Computed values

crystal  space group  system  theory  computed minimum vertical band gap [eV]  experiment
ceria (CeO2)  Fm-3m  +2% biaxial strain in the (001) plane  GGA-PBEsol  1.915  unstrained CeO2 (cubic fluorite, Fm-3m): smallest direct gap 3.27 eV (powder, UV-vis absorption)
triclinic ordered NaCd₀.₅Zn₁.₅Al₀.₅Ga₀.₅S₄  P1  -  HSE  3.528  -
orthorhombic ordered Ba₀.₅Ca₀.₅Ga₂O₄  Imm2  -  HISS  5.877  -
SnIBr2  C2/m  -2% biaxial strain in the (001) plane  HSE06+D3  3.094  -
cubic Mg₆GeO₈  Fm-3m  P = 12 GPa  Hartree-Fock  15.74  -
monoclinic ordered RuAs₁.₅P₀.₅  Pm  -2.4% (001) biaxial strain  r2SCAN0  2.437  -
orthorhombic ordered Sn₀.₆₂₅Ge₀.₃₇₅O  Pmm2  -  HSE  0.703  -
triclinic C₁₈H₁₀Cl₂  P-1  P = 3 GPa  HSE06+D3  1.599  -
monoclinic ordered MgSiP₀.₅Sb₀.₅As  C2  +1.5% (001) biaxial strain  DD-RSH-CAM  1.625  -
rhombohedral VS₂H  R3m  lattice parameters set to TaS₂H values  r2SCAN+D3(BJ)  1.260  -
trigonal Li₆NCl₃  P-3m1  -  TPSS  2.220  -
trigonal In₅AlP₄As₂  P3m1  (0001) in-plane biaxial strain of +2.4%, no out-of-plane cell relaxation  DD-RSH-CAM  1.025  -